Calculated properties

At the HSE06 hybrid DFT level, In2S2Se (I41md) shows a calculated band gap of 2.74 eV.
According to HSE06 hybrid DFT, C12H17NO4 (P-1) has a calculated band gap of 3.31 eV.
At the HSE06 hybrid DFT level, SrB2F8 (P-3m1) shows a calculated band gap of 10.27 eV.
According to HSE06 hybrid DFT, Cu2BeSiTe4 (I-4) has a calculated band gap of 1.35 eV.
According to HSE06 hybrid DFT, HfTaSi2C4 (P3m1) has a calculated band gap of 0.00 eV.
In the lab, unstrained ZnGa2GeN4 (alloy, P63mc) shows a band gap of 3.02 eV. According to r2SCAN meta-GGA, ZnGa2GeN4 (Pm) (on the lattice of ZnAl2GeN4) has a calculated band gap of 1.58 eV.
At the r2SCAN meta-GGA level, FeRhPt3 (Cmcm) shows a calculated band gap of 0.00 eV.
According to HSE06 hybrid DFT, KLiAgBr3 (P21/m) has a calculated band gap of 3.89 eV.